Calculations on orthorhombic Cs2RhOCl5 (space group Cmcm) with r2SCAN+rVV10 yield a maximum local magnetic moment of 0.88 Bohr magnetons, a μ_0M of 0.00 T and an energy by which FM order is favored over the best competing order of -2 meV per magnetic atom.
With DD-r2SCANH, we obtain for rhombohedral K3Sc(O2)3 (space group R-3c) a smallest vertical gap relative to the band gap E_g, both from DD-r2SCANH of 0.00 eV.
Calculations on LaGa6 (space group Pm-3m) with DFT-PBE yield a V/N of 29.7 Å³/atom.
Calculations on Sr3Pb2Ta4O15 (space group P-3c1) with DFT-HSE06 yield a V/N of 13.4 Å³/atom.
With DFT (LDA), we obtain for YSiGeNbS8 (space group I-4m2) (-2% biaxial strain in the (001) plane) a V/N of 20.4 Å³/atom.
With DFT-r2SCAN, we obtain for rhombohedral ThOS (space group R-3m) a formation energy of -3.15 eV/atom.
As measured, TiCu2Al (Fm-3m) has a volume of 13.66 Å³/atom (diffraction). Calculations on tetragonal TiCu2Al (space group P4mm) with WC yield a V/N of 13.5 Å³/atom.
Calculations on CrSBr (space group P42/mmc) with DFT-r2SCAN yield a conduction-band effective mass of 0.27 m₀.